Simulation summary

With DFT (LDA), we obtain for rock-salt VN a K0 of 369 GPa. Measurements on VN (Fm-3m) find a bulk modulus of 268 GPa (single crystal, film, Voigt-Reuss-Hill average of measured single-crystal elastic constants).
With DFT-HSE06, we obtain for the Cs3HSe2O8(001) surface (space group P2_1/m) (top layer O, then Cs, from the bulk band edges) an E_vac − E_VBM of 7.13 eV.
Calculations on Pt3NiO6 (space group Cmmm) with r2SCAN+U yield an elastic constant C44 of 30.7 GPa, an elastic constant C55 of 68.9 GPa and an elastic constant C66 of 102 GPa.
Calculations on NiLiN (space group Pmc2_1) with DFT-r2SCAN yield a magnetic moment of 0.00 μ_B/atom.
With DFT-HSE06, we obtain for TcRuLi4O6 (space group C2) a theoretical smallest valence-to-conduction band separation at the same k-point of 2.15 eV.
Calculations on Sn2Ge3 (space group R-3m) with DFT-r2SCAN yield a theoretical bandgap of 0.00 eV.
With a dielectric-dependent hybrid+SOC, we obtain for the junction between Ca0.5Pb0.5TiO3 and Sr0.5Ca0.5TiO3 (substrate: SrTiO3(001)) (remark: this method failed a lab check: barrier for electrons) a conduction-band edge of Sr0.5Ca0.5TiO3 above that of Ca0.5Pb0.5TiO3 of 0.131 eV.
Calculations on GaAu3Ba4 (space group Pmm2) with DFT-r2SCAN yield an electron occupation of the 4p subshell per gallium atom of 3.0 and an occupied Ga 4p band centre relative to EF of -1.41 eV.
Calculations on PdHfAs (space group I4/mmm) with DFT-r2SCAN yield an electronic density of states N(EF) with SO coupling of 0.35 per eV per atom.
With DFT-r2SCAN, we obtain for ZrScY2P4 (space group P2/m) an elastic constant C46 of 22.2 GPa.
With r2SCAN+SOC, we obtain for holes in Ba3RhC3N3 (space group P6_3/m) (remark: The undoped crystal's own electrons and holes change the coefficient by 10 μV/K or more up to 10¹⁹ per cm³ at 600 K and up to 10²⁰ at 900 K, and the second set's often at heavier doping and lower temperature too. Those values, of which some even have their sign reversed, hang on the gap, and on giving electrons and holes the same relaxation time. r2SCAN usually makes a gap too narrow. HSE06 gives these bands a gap of 0.97 eV) a thermoelectric power at 300 K and a carrier density of 1e+18 cm⁻³ of 680 uV/K, a thermoelectric power at 300 K and a carrier density of 1e+19 cm⁻³ of 481 uV/K, a thermoelectric power at 300 K and a carrier density of 1e+20 cm⁻³ of 283 uV/K and a thermoelectric power at 300 K and a carrier density of 1e+21 cm⁻³ of 88 uV/K.
With DFT-r2SCAN, we obtain for NiCuCo2P2 (space group P-4m2) an atomic volume of 11.0 Å^3/atom.
Calculations on Sr5As2P6 (space group C2/m) with r2SCAN+rVV10 yield a me* of 0.51 m_0.
Calculations on BiSn6Ni (space group C2/m) with DFT-r2SCAN yield a bulk resistivity times mean free path along the axis where the product is largest of 26.7 ×10⁻¹⁶ Ω m².
With HSE06+SOC, we obtain for n-type conduction in AlMgBO4 (space group Pnma) a thermoelectric power at 900 K and a carrier density of 1e+18 cm⁻³ of -538 uV/K, a thermoelectric power at 900 K and a carrier density of 1e+19 cm⁻³ of -341 uV/K and a thermoelectric power at 900 K and a carrier density of 1e+20 cm⁻³ of -159 uV/K.
With DFT-r2SCAN, we obtain for Mn5Rh (space group Amm2) an unscreened plasma frequency of 2.70 eV, a root mean square (RMS) electron velocity on the Fermi surface of 2.60 ×10⁵ m/s, a bulk resistivity × electron mean free path of 19.3 ×10⁻¹⁶ Ω m², a smallest principal plasma frequency of 1.76 eV, a plasma frequency along the direction where it is highest of 3.16 eV and a resistivity × MFP along the best axis of 14.2 ×10⁻¹⁶ Ω m².
Calculations on the AlGaSb2(100) surface (space group P-4m2) (top layer AlSb, then GaSb, from the bulk band edges) with r2SCAN+rVV10 yield an E_vac − E_VBM of 4.84 eV.
With DFT-r2SCAN, we obtain for Sc3AuN2 (space group P6_3/mmc) a NN Sc–N separation of 2.20 Å and a NN Au–Sc separation of 2.93 Å.
With r2SCAN+rVV10, we obtain for C14H13CoNO7 (space group P-1) a principal component of the electric field gradient at the nitrogen site of -4.96 ×10²¹ V/m², an asymmetry parameter of the electric field gradient at N of 0.16, a N quadrupolar coupling constant CQ (absolute value) of 2.45 MHz, a position of the highest-frequency peak in the nitrogen NQR spectrum of 1.94 MHz, a principal component of the electric field gradient at the cobalt site of -10.8 ×10²¹ V/m² and an asymmetry parameter of the electric field gradient at Co of 0.76.
Calculations on CuZn2Al (space group Pmmn) with DFT-r2SCAN yield a reflectivity at 450 nm of 77 %, a reflectivity at 550 nm of 72 %, a reflectivity at 633 nm of 71 % and a reflectivity at 650 nm of 70 %.
With r2SCAN+rVV10, we obtain for a neutral F monovacancy (V_F) in NbSbF10 (space group P-1) (F-rich chemical potentials, position 2i, (x, y, z) = (0.48, 0.7, 0.52)) a formation energy without structural relaxation of 4.21 eV and a net magnetic moment change Δμ of 1 Bohr magnetons.
With DFT-r2SCAN, we obtain for the O 1s level in PtLa2BaO5 (space group P4/mbm) (reference: IrO2, in space group 136) a BE relative to the VBM of 528.86 eV, a BE shift of -1.14 eV, an initial-state core-level shift of -2.21 eV and a screening contribution to ΔEB of 1.07 eV.
With DFT-r2SCAN, we obtain for AlTi2Hf (space group Cmcm) a reflectivity at 450 nm of 53 %, a reflectivity at 550 nm of 55 %, a reflectivity at 633 nm of 54 % and a reflectivity at 650 nm of 54 %.
Calculations on PdCo2Te6 (space group P-31m) with r2SCAN+rVV10 yield a K0 of 58 GPa.
With DFT-r2SCAN, we obtain for LaPt4Sn12 (space group Im-3) a reflectivity at 450 nm of 61 %, a reflectivity at 550 nm of 59 %, a reflectivity at 633 nm of 54 % and a reflectivity at 650 nm of 54 %.
Calculations on SnAg2Te2S (space group Cmc2_1) with G0W0 from r2SCAN, with spin-orbit coupling where it matters, at 300 K yield an n-type DOS effective mass md* at the G₀W₀ level of 0.12 m_0.
With DFT-r2SCAN, we obtain for a slab cut parallel to the (001) plane of ScGe (roughly 10 Å in thickness, outermost Sc sites occupied by Lu) a DOS within ~0.2 eV of EF of 0.634 states/eV per atom.
Calculations on stibnite Sb2S3 (space group Pnma) (at 300 K) with r2SCAN+rVV10 yield an a-axis lattice thermal conductivity of 0.59 W/(m K), a b-direction phonon thermal conductivity kph of 2.8 W/(m K) and a lattice thermal conductivity along the c axis of 0.97 W/(m K). In experiments on Sb2S3 (Pnma), the thermal conductivity is 1.3 W/(m K) (300 K).
Calculations on BaMgTe2 (space group Pnma) with r2SCAN+rVV10 yield an energy separation between the two highest valence bands of 0.00 eV.
With DFT-r2SCAN, we obtain for Pt9RuMn2 (space group P4/mmm) a magnetization of 0.88 T and a DOS spin polarization at EF of 5 %.
Calculations on TlCoNbSe3 (space group P21/m) with DFT-r2SCAN yield a me* of 0.83 m_0.
With r2SCAN+U+rVV10 shifted to the HSE06 gap, we obtain for Ti2LiI6 (space group P-1) a theoretical excess of the optical onset over the energy gap of 0.13 eV, an absorption threshold for vertical transitions at α = 10 μm⁻¹ of 3.02 eV, a direct optical absorption coefficient α at λ = 589 nm of 3.9 per μm and a photovoltaic efficiency limit of a 0.5 μm film from direct optical transitions of 21.8 %.